First-principles data

Formula; Symmetry; Case; Functional; Remark; Result; observed
Ca₅(HAsO₄)₂(AsO₄)₂·4H₂O; C2/c, monoclinic; -; a hybrid's calculation of manganese's light (HSE06 ΔSCF on r2SCAN+U's structure, scaled to measurement); -; Eem(Mn²⁺) 2.17 eV; -
LiMnBr3; P21/m; -; r2SCAN+U+rVV10; -; "CB effective mass mn* within the layers 1.8 m_0; DOS effective mass md* of the conduction band 4.6 m_0; effective density of states in the conduction band at 300 K 2.5e+20 per cm³; energy of the next same-spin conduction band above the lowest conduction band 0.01 eV; hole eff. mass 2.4 m_0; hole effective mass parallel to the layers 3.2 m_0"; -
ilmenite zinc tin trioxide; -; O self-interstitial; r2SCAN with HSE06 band edges; -; "zero-phonon line energy E_ZPL for capture of an electron by the defect with charge +1 2.13 eV; Franck–Condon shift for electron capture at charge +1 1.11 eV; mean phonon energy Eph for capture of an electron by the +1 charge state 74 meV; Huang–Rhys factor (lower bound) for electron capture in the +1 charge state 15.1; classical ΔEb for nonradiative electron capture at charge +1 0.23 eV; free-to-bound emission peak (radiative electron capture, initial q = +1) 1.02 eV"; -
ordered Cd₀.₅Zn₀.₅Se; P4̄m2, tetragonal; -; hybrid DFT (HSE06); -; computed E_gap 1.84 eV; Cd0.5Zn0.5Se (alloy, F-43m): band gap = 2.1 eV (experimental value quoted from Adachi's 2009 compilation)
AgAlSiTe₄; I4̄, tetragonal; hole carriers; HSE06 with spin–orbit coupling; -; "Seebeck coefficient S at T = 600 K and doping concentration 1e+18 cm⁻³ 583 μV/K; Seebeck coefficient S at T = 600 K and doping concentration 1e+19 cm⁻³ 389 μV/K; Seebeck coefficient S at T = 600 K and doping concentration 1e+20 cm⁻³ 222 μV/K; Seebeck coefficient S at T = 600 K and doping concentration 1e+21 cm⁻³ 100 μV/K"; -
a-Al₂HfO₅; -; Si on the O site; hybrid DFT (HSE06); "this method failed its lab check; a learned potential made the glass"; σ of ε(+2/-2) − E_VBM over sites 0.18 eV; -
C₆H₆CuIN₂O; P2₁/c, monoclinic; -; r2SCAN+rVV10; -; crystallographic density Dx 2.52 g/cc; -
Mn₃Cr(PO₄)₆; R3, rhombohedral; -; r2SCAN+U; -; "Nv at 300 K 9.4e+20 per cm³; energy separation to the next valence band of the same spin 0.00 eV; absolute VBM↑–VBM↓ separation 0.04 eV"; -
LiNiAlF6; P42nm; -; r2SCAN+U; -; "⟨V_Bader⟩(Li) 2.9 Å³; ⟨V_Bader⟩(Ni) 8.7 Å³; ⟨V_Bader⟩(Al) 3.0 Å³; ⟨V_Bader⟩(F) 12.7 Å³"; -
CaLa; P4/nmm; (110) surface, 10.5 Å film; DFT (r2SCAN); -; WF 2.75 eV; -
InSn₄Te₂; R3̄m, rhombohedral; -; DFT (r2SCAN); -; formation enthalpy -0.17 eV per atom; -
dicopper tin trisulfide; Imm2, orthorhombic; +2% biaxial strain parallel to (001), zero out-of-plane strain; DFT (PBEsol); -; wavenumber of the lowest-lying optical phonon at the Brillouin zone centre (negative if imaginary) 67.38 1/cm; -
ZnInF₆; R3̄, rhombohedral; -; hybrid DFT (HSE06); -; computed smallest direct band-gap energy Eg,dir 1.15 eV; -
Ba₂Zn₁₅Ga₂; R3̄m, rhombohedral; -; DFT (r2SCAN); -; "⟨V_Bader⟩(Ba) 24.7 Å³; ⟨V_Bader⟩(Zn) 16.5 Å³; ⟨V_Bader⟩(Ga) 18.1 Å³"; -
BiZrNbO₆; P3̄1c, trigonal; -; DFT (r2SCAN); -; "zz component of the Bi electric-field-gradient tensor in its principal axis system -3.79 ×10²¹ V/m²; ηQ(Bi) 0.00; magnitude of e²qQ/h at the Bi site 38.6 MHz; highest ν_NQR(Bi) 6.44 MHz; zz component of the Zr electric-field-gradient tensor in its principal axis system 5.74 ×10²¹ V/m²; ηQ(Zr) 0.00"; -
β-HfB₂O₅; -; -; rVV10; -; formation enthalpy -2.95 eV per atom; -
BiF₂Cl; Cmcm, orthorhombic; (001) slab, t_film = 7.2 Å; DFT (r2SCAN); -; computed E_gap 3.83 eV; -
SrGa₃Al₉O₁₉; P6₃/mmc, hexagonal; -; DFT (r2SCAN); -; Eg (r2SCAN, no SOC) 4.17 eV; -
FrPd₂Cl₈; P2/m, monoclinic; -; r2SCAN+rVV10; -; "Pd 4d projected DOS at the Fermi level (states/eV per Pd atom) 0.18; Cl 3p projected DOS at the Fermi level (states/eV per Cl atom) 0.090"; -
CeFe₂SiC; Cmcm, orthorhombic; -; DFT (r2SCAN); -; magnetic moment 0.00 Bohr magnetons per atom; -
CaScPd₆; P4/mmm, tetragonal; -; DFT (r2SCAN); -; "zz component of the Ca electric-field-gradient tensor in its principal axis system 0.08 ×10²¹ V/m²; ηQ(Ca) 0.00; magnitude of e²qQ/h at the Ca site 0.078 MHz; highest ν_NQR(Ca) 0.017 MHz; zz component of the Sc electric-field-gradient tensor in its principal axis system -0.20 ×10²¹ V/m²; ηQ(Sc) 0.00"; -
In₆SnBi; P4/mmm, tetragonal; -; DFT (r2SCAN); -; maximum ρλ over the transport axes 10.1 ×10⁻¹⁶ Ω m²; -
distrontium silicate; Fddd, orthorhombic; (011) slab, top layer Sr, then O, from the bulk band edges; DFT (r2SCAN); -; conduction band minimum below the vacuum level 1.03 eV; -
Ruddlesden-Popper dicalcium manganate; I4₁/acd, tetragonal; -; r2SCAN+U; -; energy separation to the next valence band of the same spin 0.00 eV; -
NbAg₄; I4/m, tetragonal; -; r2SCAN-L; -; formation enthalpy 0.34 eV per atom; -
Bi2O2(SO3); P1; holes; HSE06 with spin–orbit coupling; -; "Seebeck coefficient S at T = 600 K and doping concentration 1e+18 cm⁻³ 607 μV/K; Seebeck coefficient S at T = 600 K and doping concentration 1e+19 cm⁻³ 409 μV/K; Seebeck coefficient S at T = 600 K and doping concentration 1e+20 cm⁻³ 220 μV/K; Seebeck coefficient S at T = 600 K and doping concentration 1e+21 cm⁻³ 84 μV/K"; -
Sc₃CuAu₂; P4/mmm, tetragonal; -; DFT (r2SCAN); metallic, and in good metals electrons carry most of the heat; "Pugh ratio (K/G) 2.48; longitudinal acoustic velocity 4.35 km/s; sound velocity vT (shear mode) 2.23 km/s; average sound speed v_avg 2.50 km/s; Debye characteristic temperature 281 K; minimal lattice thermal conductivity (k_min) 0.70 W/(m·K)"; -
Ba₂TaSnO₆; P4/mmm, tetragonal; -; MACE-MPA-0 (machine-learned potential); -; atomic volume 15.0 Å^3/atom; -
LaZn₂Ga₄; Cmmm, orthorhombic; -; DFT (r2SCAN); -; "zz component of the La electric-field-gradient tensor in its principal axis system -0.80 ×10²¹ V/m²; ηQ(La) 0.59; magnitude of e²qQ/h at the La site 3.99 MHz; highest ν_NQR(La) 0.823 MHz; zz component of the Zn electric-field-gradient tensor in its principal axis system -2.16 ×10²¹ V/m²; ηQ(Zn) 0.21"; -
Au₂P₃; C2/m, monoclinic; -; r2SCAN with spin–orbit coupling; The undoped crystal's own electrons and holes change the coefficient by 10 μV/K or more up to 10²⁰ per cm³ at 300 K, up to 10²⁰ at 600 K and up to 10²⁰ at 900 K, and the second set's often at heavier doping and lower temperature too. Those values hang on the overlap, and on giving electrons and holes the same relaxation time. r2SCAN can close a real gap. HSE06 gives these bands no gap; "intrinsic σ/τ at 300 K 12 ×10¹⁸ per Ω m s; intrinsic σ/τ at 600 K 14 ×10¹⁸ per Ω m s; intrinsic σ/τ at 900 K 16 ×10¹⁸ per Ω m s"; -
α-PdBi2; C2/m; -; DFT (r2SCAN); -; "superconducting transition temperature for μ* = 0.10 1.5 K; superconducting transition temperature for μ* = 0.16 0.60 K"; -
Mn₃CAs; Cmcm, orthorhombic; -; DFT (r2SCAN); -; DOS at the Fermi level 0.36 per eV per atom; -